Computed values

AlInMg6 [P4/mmm] / r2SCAN / energy above the convex hull 9 meV atom⁻¹ / E_coh 2.08 eV per atom / D(EF) 0.38 per eV per atom / band value of the electronic specific heat coefficient 7.20 mJ/(mol K²) / crystal density 2.78 g/cm^3
PdRhSr2N [P4/mmm] / r2SCAN / energy above the convex hull 37 meV atom⁻¹ / E_coh 4.18 eV per atom / D(EF) 0.37 per eV per atom / band value of the electronic specific heat coefficient 4.35 mJ/(mol K²) / crystal density 6.13 g/cm^3
SnAlAu4Mg2 [R-3m] / r2SCAN / energy above the convex hull 75 meV atom⁻¹ / E_coh 3.39 eV per atom / D(EF) 0.27 per eV per atom / band value of the electronic specific heat coefficient 5.12 mJ/(mol K²) / crystal density 11.25 g/cm^3 / energy of formation including the spin-orbit interaction -0.398 eV per atom
AuPd2La [P4/mmm] / r2SCAN / energy above the convex hull 76 meV atom⁻¹ / E_coh 4.63 eV per atom / D(EF) 0.23 per eV per atom / band value of the electronic specific heat coefficient 2.16 mJ/(mol K²) / crystal density 11.66 g/cm^3 / energy of formation including the spin-orbit interaction -0.743 eV per atom
Bi3Pd4Sr2As [P-4m2] / r2SCAN / energy above the convex hull 56 meV atom⁻¹ / E_coh 3.62 eV per atom / D(EF) 0.46 per eV per atom / band value of the electronic specific heat coefficient 10.9 mJ/(mol K²) / crystal density 8.92 g/cm^3 / energy of formation including the spin-orbit interaction -0.612 eV per atom
Ga4Sc4La5 [I4/m] / r2SCAN / energy above the convex hull 51 meV atom⁻¹ / E_coh 4.08 eV per atom / D(EF) 0.80 per eV per atom / band value of the electronic specific heat coefficient 24.4 mJ/(mol K²) / crystal density 5.30 g/cm^3
SnAlPo [R-3m] / r2SCAN+rVV10 / energy above the convex hull 23 meV atom⁻¹ / E_coh 3.35 eV per atom / D(EF) 0.007 per eV per atom / band value of the electronic specific heat coefficient 0.051 mJ/(mol K²) / crystal density 5.75 g/cm^3 / energy of formation including the spin-orbit interaction -0.066 eV per atom
GaAuMg6 [I4/mmm] / r2SCAN / energy above the convex hull 98 meV atom⁻¹ / E_coh 2.25 eV per atom / D(EF) 0.34 per eV per atom / band value of the electronic specific heat coefficient 6.40 mJ/(mol K²) / crystal density 4.29 g/cm^3 / energy of formation including the spin-orbit interaction -0.185 eV per atom
PdTbAs [Pnma] / r2SCAN / energy above the convex hull 0.0 meV atom⁻¹ / D(EF) 0.016 per eV per atom / band value of the electronic specific heat coefficient 0.12 mJ/(mol K²) / crystal density 9.76 g/cm^3
Ga2CoTa6 [P-62m] / r2SCAN / energy above the convex hull 22 meV atom⁻¹ / E_coh 6.71 eV per atom / D(EF) 0.52 per eV per atom / band value of the electronic specific heat coefficient 10.98 mJ/(mol K²) / crystal density 14.43 g/cm^3 / energy of formation including the spin-orbit interaction -0.260 eV per atom
InRh2Sc [Fm-3m] / r2SCAN / energy above the convex hull 0.0 meV atom⁻¹ / E_coh 5.25 eV per atom / D(EF) 0.16 per eV per atom / band value of the electronic specific heat coefficient 1.52 mJ/(mol K²) / crystal density 9.30 g/cm^3
uranium digermanide (UGe2) [Cmmm] / r2SCAN / energy above the convex hull 0.0 meV atom⁻¹ / E_coh 4.81 eV per atom / D(EF) 0.54 per eV per atom / band value of the electronic specific heat coefficient 3.84 mJ/(mol K²) / crystal density 9.99 g/cm^3 / energy of formation including the spin-orbit interaction -0.412 eV per atom; vs lab value: Sommerfeld coefficient = 30 mJ/(mol K²) (roughly, at a low temperature, by adiabatic heat-pulse calorimetry, on a single crystal), formation enthalpy = -20.9 kcal/mol (298 K)